Simulation summary

Measurements on As (Cmce) find a density of 5.577 g/cm³ (arsenolamprite (orthorhombic, black phosphorus type), calculated from X-ray cell, natural mineral). Measurements on As (R-3m) find a cohesive energy of 301.8 kJ/mol (enthalpy of atomisation). With r2SCAN+rVV10, we obtain for As (Cmce) a density of 5.28 g/cm³, an energy above competing phases of -2 meV/atom, a cohesive energy of 3.06 eV/atom and a states at Fermi level of 0.01 per eV per atom. In the lab, MgGeO3 (R-3) at ambient pressure shows a highest zone-centre phonon of 722 cm⁻¹ (powder, Raman and infrared spectroscopy). Calculations on ilmenite-type magnesium metagermanate (under 4 GPa) with PET-OMAD-S (machine-learned potential) (remark: without LO-TO splitting) yield a top optical phonon of 704 cm-1. With DFT-r2SCAN, we obtain for the (211) surface plane of La3Al (No. 221) a work function of 2.84 eV. Calculations on rubidium hexachloroplumbate (No. 225) with DFT (LDA) yield a calculated smallest direct gap of 0.417 eV. Calculations on Sc2InN (P63/mmc) with r2SCAN+rVV10 yield a width of the hyperbolic range of photon energy of 0.11 eV, a chroma C* of 8, a lightness L* of 76, a redness a* of -1, a yellowness b* of 8 and a least plasma energy over polarisations of 2.16 eV. Calculations on Mn2TeO6 (No. 149) with r2SCAN+U yield an energy above competing phases of -46 meV/atom. In the lab, BeTe (F-43m) shows a band gap of 2.8 eV (zinc blende, 300 K, indirect, optical reflection). With DFT-PBEsol, we obtain for BeTe (F-43m) a calculated band gap of 1.79 eV. Calculations on NaZrHO2 (No. 99) with r2SCAN+rVV10 yield a calculated least direct gap of 3.45 eV. When Cr2O3 (R-3c) is measured, the density is 5.2 g/cm³ (theoretical full density). With r2SCAN+U, we obtain for chromia (No. 70) a density of 4.87 g/cm³ and an energy above competing phases of 83 meV/atom. With r2SCAN, from the Fermi surface, we obtain for Mn3AuZn (No. 107) a mean plasma frequency of 4.33 eV. Calculations on CsRhAgAs (No. 129) with DFT-PBE yield a net moment of 0.00 μB/atom. In experiments on unstrained ZnS (2H, P63mc), the band gap is 3.91 eV (2 K, gap at Gamma). Calculations on hexagonal zinc sulfide (+1.5% (0001) biaxial strain, out-of-plane dimension fixed) with PBE0@PBE yield a calculated band gap of 4.10 eV. Calculations on Ba2AgFeO4 (No. 123) with DFT-r2SCAN yield a density of 6.23 g/cm³ and a cohesive energy of 4.93 eV/atom. When V2O5 (C2/m) is measured, the volume is 12.42 Å³/atom (diffraction). With r2SCAN+U, we obtain for V2O5 (C2/m) a volume of 12.8 Å³/atom. Calculations on Mg3SbAs (C2/m) with DFT-PBEsol yield a mean electron mass of 0.24 m_e. With r2SCAN+U+rVV10, we obtain for Cs3FeCl4F2 (No. 123) a density of 3.95 g/cm³. When Si (Fd-3m) at ambient pressure is measured, the bulk modulus is 97.9 GPa (diamond anvil XRD). Calculations on diamond cubic silicon (No. 227) (under 8 GPa) with PET-OMAD-S (machine-learned potential) yield a bulk modulus of 121 GPa. With DFT-r2SCAN, we obtain for Ni2PtGe (No. 140) a volume of 12.6 Å³/atom. Calculations on rock-salt LaS (Fm-3m) (-2.4% biaxial strain in the (001) plane, other dimensions held) with PET-OMat-S (machine-learned potential) yield an energy relative to the unstrained cell of 20.31 meV/atom and a mean in-plane stress, positive in tension of -5.799 GPa. With r2SCAN+rVV10, we obtain for PbSnCl2 (No. 166) an energy of formation of -0.58 eV/atom. With DFT-r2SCAN, we obtain for SrPd2Al2 (No. 139) a share of sunlight that a flat surface absorbs of 23 %, a plasmonic quality −ε1/ε2 at 633 nm of 2.10, a reflectance at 633 nm of 83 %, a transmittance of daylight through a film 10 nm thick of 44 %, a contrast of the reflectance between polarisations at 633 nm of 6 points and a ratio of the second-greatest to the greatest of the three principal plasma energies of 1. With rVV10, we obtain for Ta2NbN3 (No. 174) a volume of 11.8 Å³/atom. With DFT-r2SCAN, we obtain for NbRuAs (No. 189) a largest atomic moment of 0.23 μB, a magnetisation of 0.12 T, a size of the spin polarisation at Fermi level of 57 % and a lead of parallel spins over the best other order of 5.6 meV per magnetic atom. In experiments on Mo (Im-3m), the density is 10220 kg/m³ (>99% pure) and a = 3.146 Å (X-ray powder camera). With DFT-PBEsol, we obtain for Mo (Im-3m) a density of 10.37 g/cm³, a mean distance to the nearest neighbour of 2.713 Å, a lattice constant a of 3.132 Å and a mean distance from the Mo site to its 8 nearest neighbours of 2.713 Å.